Calculated properties

A (112)-oriented surface of CaSiP2O8 (C2/m) (O-terminated, with O and P beneath) was studied in r²SCAN, where its surface energy equals 0.7 J/m². Within r²SCAN, a (001)-oriented surface of SnAu3Mg2La3 (Amm2) (Au-terminated, with 2 Mg beneath and, on the other side, terminated by 2 Au, with La beneath) is found to have a mean surface energy of 0.90 J/m² and a mean tensile surface stress averaged over directions of 0.3 N/m. Within r²SCAN shifted to the HSE06 gap, neodymium oxytungstate (Nd2WO6) (C2/c) (remark: 4f levels left out) is found to have an onset of direct absorption at 1 per μm of 4.64 eV, a computed onset above band gap of 0.50 eV, an onset of direct absorption at 10 per μm of 5.13 eV, a direct absorption at 589 nm of 0.00 per μm and an efficiency of an ideal solar cell 0.5 μm thick by direct absorption of 0.0 %. PaNiRbS3 (Cmcm) was studied in HSE06, where its computed least direct gap equals 1.52 eV, its computed band gap with spin-orbit coupling equals 1.44 eV and its computed least direct gap with spin-orbit coupling equals 1.44 eV. copper(II) metavanadate (CuV2O6) (P-1) was studied in PBEsol, where its shear modulus equals 29 GPa and its Young's modulus equals 70 GPa. Pd4S(100) on a TaRu(111) substrate was studied in r²SCAN+rVV10, where its work of separation equals 4.76 J/m², its shortest distance across equals 2.48 Å and its contact potential equals 1.59 eV. Sn3Pd2RhYLa2 (Amm2) was studied in r²SCAN, where its elastic constant (C44) equals 44.3 GPa, its elastic constant (C55) equals 38.1 GPa and its elastic constant (C66) equals 55.2 GPa. barium cobalt arsenate (BaCo2(AsO4)2) (P-1) was studied in r²SCAN+U shifted to the HSE06 gap, where its refractive index at long wavelengths equals 1.82, its electronic permittivity equals 3.30, its refractive index at 589 nm equals 1.84, its birefringence at long wavelengths equals 0.026, its birefringence at 589 nm equals 0.028 and its Abbe number equals 40. Electrons in LaGaO3 (Imma) was studied in HSE06 + SOC, where its highest power factor over relaxation time (with a coefficient of at least 100 microvolt per K, 600 K) equals 7.3 ×10¹⁰ W/(m K² s) and its highest power factor over relaxation time (with a coefficient of at least 100 microvolt per K, 900 K) equals 14 ×10¹⁰ W/(m K² s). A missing As atom (v_As) in MgCaSrSbAs (Cmc2_1) (under the most favorable growth conditions for the defect) was studied in r²SCAN+rVV10 with HSE06 band edges, where its formation energy with Fermi level in mid gap equals 1.33 eV. Within r²SCAN, Fr2NH5 (Cm) is found to have a mean electron mass of 0.99 electron masses. W2ScLaC3 (Cm) was studied in r²SCAN, where its absorption of a small sphere in water (400 to 700 nm) equals 16 μm²/μm³ and its absorption of a small sphere in water (700 to 1350 nm) equals 5.8 μm²/μm³. PdRhRuNb (Pmmm) was studied in r²SCAN (remark: metallic, and in good metals electrons carry most of the heat), where its bulk over shear modulus equals 1.86, its longitudinal sound speed equals 6.27 km/s, its transverse sound speed equals 3.50 km/s, its mean sound speed equals 3.90 km/s, its Debye temperature equals 474 K and its minimum lattice thermal conductivity equals 1.2 W/(m K). A (100)-oriented surface of Heusler GaPd2Sc (terminated by half a layer of Pd, with ScGa beneath) was studied in r²SCAN, where its surface energy equals 1.6 J/m². Within r²SCAN+rVV10, aluminium antimonide (AlSb) (P4_2/mnm) (temperature: 600 K) is found to have a lattice thermal conductivity within one 100 nm grain (a) of 4.0 W/(m K), a lattice thermal conductivity within one 100 nm grain (b) of 4.0 W/(m K) and a lattice thermal conductivity within one 100 nm grain (c) of 5.8 W/(m K). PtHoSi (Pnma) was studied in r²SCAN, where its field gradient Vzz (Si) equals 2.50 ×10²¹ V/m² and its field gradient's asymmetry (Si) equals 0.12. Within vdW-DF3-opt2, lanthanum oxide bromide (LaOBr) (P4/nmm) is found to have a lattice constant a of 4.137 Å and a lattice constant c of 7.359 Å. Measurements on it find a = 4.147, c = 7.376 Å (PbFCl type, X-ray diffraction). Ga2Zn2Ca (I4/mmm) was studied in r²SCAN, where its absorption of a small sphere in water (400 to 700 nm) equals 14 μm²/μm³ and its absorption of a small sphere in water (700 to 1350 nm) equals 8.0 μm²/μm³. Within r²SCAN, Ga3AuSr (I4mm) is found to have a unscreened plasma energy of free electrons of 5.93 eV, a least unscreened plasma energy over polarisations of 5.37 eV, a lowest plasmon of 12.68 eV, a plasmonic quality −ε1/ε2 at 633 nm of 0.87, a sunlight absorbed by an opaque piece of 35 % and a daylight through a 10 nm film of 33 %. Within r²SCAN shifted to the HSE06 gap, SnNb(PO4)2 (C2/m) is found to have a computed onset above band gap of 0.12 eV, an onset of direct absorption at 10 per μm of 3.37 eV, a direct absorption at 589 nm of 0.00 per μm and an efficiency of an ideal solar cell 0.5 μm thick by direct absorption of 6.7 %. Cd2Li2K2Se3S (C2) was studied in PBEsol, where its computed band gap equals 1.5 eV. Within r²SCAN+rVV10, Ba2SbI (R-3m) is found to have a bulk modulus of 24 GPa. A (010)-oriented surface of TiZr2Pb3O12 (P2/c) was studied in r²SCAN+rVV10 (remark: about 0.9 eV less on a face of like energy), where its surface semilocal ionisation energy equals 7.65 eV and its surface semilocal electron affinity equals 6.52 eV. DyTaO4 (P2/c) was studied in r²SCAN shifted to the HSE06 gap, where its refractive index at long wavelengths equals 2.04, its electronic permittivity equals 4.16, its refractive index at 589 nm equals 2.07, its birefringence at long wavelengths equals 0.112, its birefringence at 589 nm equals 0.122 and its Abbe number equals 44. Measurements on it find an electronic permittivity of 4.66 (M'-type fergusonite, P2/a, ceramic, 300 K, infrared reflectivity fit).